Computed values

compound; space group; case; lab value; functional; cell volume per atom [Å^3/atom]
Pb3Sb2O8; C2/m, monoclinic; -1.5% equibiaxial strain in (001); -; r²SCAN+rVV10; 15.8
Li2SiWO6; R3, rhombohedral; -; -; hybrid DFT (HSE06); 9.7
MoCr7; I4/mmm; -1% biaxial strain in the (001) plane; -; DFT (r2SCAN); 11.7
ScZrC2; R-3m; -; -; DFT (r2SCAN); 13.0
C8H8Br4; P21/c, monoclinic; +2.25% equibiaxial strain in (001); unstrained C8H8Br4 (P21/c): volume 13.40 Å³/atom (173 K, diffraction); HSE06+D3; 14.2
CuAlTe2; I-42d, tetragonal; -3% equibiaxial strain in (100); -; DFT (r2SCAN); 26.6
ordered Ta0.75Nb0.25B; Pm-3m, cubic; -; -; PET-OMat-S (machine-learned potential); 12.2
ZrTiSnS6; R3; +1% biaxial strain in the (0001) plane; -; r²SCAN+D3(BJ); 22.0